First-principles data

r2SCAN+rVV10 predicts that NaLi2NpBr8 (P-1) has an atomic volume of 29.9 Å3/atom.
r2SCAN meta-GGA predicts that CuGa2AsS2 (I-4m2) has an atomic volume of 20.0 Å3/atom.
r2SCAN meta-GGA predicts that Sc2Te3 (R-3c) has an atomic volume of 30.5 Å3/atom. When Sc2Te3 (Fddd) is measured, the volume is 29.41 Å³/atom (298 K, diffraction).
r2SCAN meta-GGA predicts that RuRhZnSi (F-43m) has an atomic volume of 12.7 Å3/atom.
r2SCAN+rVV10 predicts that SrAg3Sb2 (C2/m) has an atomic volume of 24.4 Å3/atom.
r2SCAN meta-GGA predicts that RuPd2NiGe2 (P42/nmc) has an atomic volume of 14.4 Å3/atom.
r2SCAN+SOC gives SrPbP (P4/nmm) (under 3 GPa pressure) an atomic volume of 28.3 Å3/atom.
HSE06 hybrid DFT gives NaHgSe (C2/m) (remark: doubtful: it relaxed to a cell whose proportions differ from the given one's by over 8%) an atomic volume of 30.7 Å3/atom.
r2SCAN meta-GGA predicts that NbFeNiGa (I-4m2) has an atomic volume of 13.3 Å3/atom.
MACE-MPA-0 (machine-learned potential) gives Ag7PdAl (Imm2) an atomic volume of 17.3 Å3/atom.
r2SCAN meta-GGA gives Zr6CuO (P-1) an atomic volume of 19.2 Å3/atom.
r2SCAN+rVV10 predicts that Sb17S27 (P1) has an atomic volume of 25.3 Å3/atom.